According to r²SCAN+U, orthorhombic FeIn2VO6 [Pca21] has a calculated minimum direct band gap of 0.51 eV. According to HSE06, trigonal PaGeMoO6 [P-31c] has a calculated minimum direct band gap of 3.11 eV. According to r²SCANh, C-type Dy2O3 (remark: 4f levels left out) has a calculated minimum direct band gap of 5.33 eV. Measurements on it find a band gap of 4.8 eV. According to HSE06, monoclinic Cs4Hg3ZnIn2Ga2Te12 [C2/c] has a calculated minimum direct band gap of 1.78 eV. At the r²SCAN+rVV10 level, monoclinic TlPb2PuBr8 [P2/m] shows a calculated minimum direct band gap of 1.00 eV and a calculated band gap including spin-orbit coupling of 0.81 eV. At the GW (G0W0@r²SCAN) level, SiO2 [C2221] shows a calculated minimum direct band gap of 9.58 eV, a QP weight at the VBM of 0.82 and a renormalisation factor Z at the conduction-band minimum of 0.89. When SiO2 (P42/mnm) is measured, the optical gap is 8.75 eV (single crystal, 290 K, optical absorption threshold). At the HSE06 level, monoclinic (NO2)BF4 [P21/c] shows a calculated minimum direct band gap of 5.94 eV and a calculated band gap including spin-orbit coupling of 5.93 eV. According to HSE06, monoclinic TlP2 [P21/c] has a calculated minimum direct band gap of 0.50 eV, a calculated band gap including spin-orbit coupling of 0.48 eV and a calculated direct gap Eg,dir with spin-orbit coupling included of 0.48 eV. At the r²SCAN+rVV10 level, triclinic CsTiPS5 [P-1] shows a calculated minimum direct band gap of 1.51 eV. According to HSE06, triclinic NaNb2WO8 [P-1] has a calculated minimum direct band gap of 1.12 eV. According to r²SCAN+rVV10, rhombohedral AlGePo [R-3m] has a calculated minimum direct band gap of 0.28 eV and a calculated band gap including spin-orbit coupling of 0.00 eV. According to r2SCAN, orthorhombic Ba2PF [Cmcm] has a calculated minimum direct band gap of 1.15 eV. At the HSE06 level, MgB2Se4 [I-4] shows a calculated minimum direct band gap of 3.41 eV. According to HSE06, orthorhombic AlBN2 [Pna21] has a calculated minimum direct band gap of 6.55 eV. According to r²SCAN+U, CaVF5 [C2/c] has a calculated minimum direct band gap of 1.88 eV. At the rVV10 level, delafossite CuGaO2 [R-3m] shows a calculated minimum direct band gap of 1.34 eV. In experiments on CuGaO2 (Pna21), the band gap is 1.47 eV (powder, diffuse reflectance absorption edge).